First-principles data

1. rhombohedral HfZrC₂ (R-3m, rhombohedral): DFT (r2SCAN) volume 12.8 Å³ per atom
2. monoclinic FeCo₂Pt₄Ni (P2/m, monoclinic), ε_biax = -1% in the (100) plane: EAM (force field) volume 12.7 Å³ per atom
3. tetragonal Na₂CdGeS₄ (I-42m, tetragonal): vdW-DF3-opt1 volume 20.7 Å³ per atom
4. monoclinic CaYLiS₃ (C2/m, monoclinic): r²SCAN+rVV10 volume 21.0 Å³ per atom
5. tetragonal V₂W (I4/mmm, tetragonal): HISS volume 13.8 Å³ per atom
6. orthorhombic VIr: AM05 volume 13.3 Å³ per atom; vs measured: volume = 13.67 Å³/atom (diffraction)
7. hexagonal Ga₂Al₄O₉ (P6₃cm, hexagonal): DFT (r2SCAN) volume 9.7 Å³ per atom
8. TiSn3SSe7 (Pm), -2.4% biaxial strain in the (001) plane: r²SCAN+D3(BJ) volume 24.3 Å³ per atom